Computed values

Formula, Symmetry, Case, lab value, Theory, Result
MoNbNiW, F-43m, -, -, LDA, bulk modulus 264 GPa
Al2As3BO12, C2, -, -, G₀W₀@r²SCAN, least direct gap by G0W0 from r2SCAN 7.84 eV; excess of the least direct gap over the band gap by G0W0 from r2SCAN 0.08 eV
BaC4N4Pt, Immm, -, -, r²SCAN, density 2.83 g/cm³; energy above competing phases 136 meV/atom; cohesive energy 5.98 eV/atom
NaSbZn, P4/nmm, -, -, GGA-PBE, density 4.66 g/cm³; energy above competing phases 7 meV/atom; cohesive energy 1.94 eV/atom; states at Fermi level 0.133 per eV per atom
AgS4Tl2V, Fddd, -, -, HSE, theoretical least direct gap 2.06 eV
BaS3Zn2, P-4m2, -, -, r²SCAN, density 4.51 g/cm³; cohesive energy 3.69 eV/atom
Cs2Pb2S3, R32, -, -, r²SCAN, volume 42.4 Å³ per atom
AgScSe2, P-3m1, "under biaxial strain of +1.5% in the (0001) plane, other dimensions fixed", -, GGA-PBEsol, mean distance to the nearest neighbour 2.754 Å; shortest distance from Sc to its first shell of neighbours 2.729 Å; longest distance from Sc to its first shell of neighbours 2.729 Å
Br5Cs2F, P4mm, -, -, r²SCAN+rVV10, density 3.64 g/cm³; cohesive energy 2.47 eV/atom
LiPt, P-6m2, -, -, GGA-PBE, lowest optical phonon at the zone centre (negative if imaginary) 198.2 cm⁻¹
LaTlPb2, P4/mmm, -, -, r²SCAN, volume 29.7 Å³ per atom
CdMg2Sr, Fm-3m, "wavelength: 633, thickness: 10", -, "PBEsol, from the optical spectrum", plasma energy of the free electrons 4.33 eV
Ac2RaS3Te3, Pmmn, -, -, "r²SCAN+rVV10, for the best-conducting or the mean polarisation", energy of the lowest plasmon for the best-conducting or the mean polarisation 2.63 eV
B4HfTa2, Immm, -, -, GGA-PBE, density 12.89 g/cm³; energy above competing phases 16 meV/atom; cohesive energy 7.70 eV/atom; states at Fermi level 0.14 per eV per atom
BaLiSb, P6_3/mmc, -, -, HSE06@PBE, theoretical smallest direct gap 1.372 eV
Heusler LuPbPd2, Fm-3m, -, -, GGA-PBEsol, bulk modulus 116 GPa
HgSe2Zn, P3m1, -, -, GGA-PBEsol, bulk modulus 56 GPa
Li8O6Sn, R-3, -, -, LDA, theoretical smallest direct gap 4.066 eV
Ag2GaMnTe4, Pmn2_1, -, -, r²SCAN, volume 30.8 Å³ per atom
RuCuAl, F-43m, -, -, PET-OMAD-S (machine-learned potential), shear modulus (Hill average) 18.52 GPa; Young's modulus (Hill average) 53.50 GPa; elastic constant C11 179.0 GPa; elastic constant C12 152.4 GPa; elastic constant C44 23.14 GPa; Poisson's ratio (Hill average) 0.445
ThGeO4, I41/a, -, "ThGeO4 (I41/amd): refractive index 1.954 (at 589 nm, along c, polarizing microscope)", "an independent-particle absorption spectrum (r²SCAN, shifted to HSE06's gap)", "photon energy at which absorption reaches 1 per μm 6.14 eV; electronic permittivity by independent particles 3.78; long-wave birefringence by independent particles 0.000; long-wave refractive index by independent particles 1.94; birefringence at 589 nm, if that lies below the direct gap 0.000; refractive index at 589 nm, if that lies below the direct gap 1.97"
Bi2HgRa2, I4/mmm, -, -, r²SCAN+rVV10, density 7.26 g/cm³; cohesive energy 2.51 eV/atom; states at Fermi level 0.011 per eV per atom
CuNi3O4, P4/mmm, -, -, r²SCAN, largest atomic moment 1.57 μB; magnetisation 0.00 T; size of the spin polarisation at Fermi level 0.0 %; lead of parallel spins over the best other order -111.7 meV per magnetic atom
Nd6O25Ti8, P-1, -, -, r²SCAN, static dielectric constant 50.6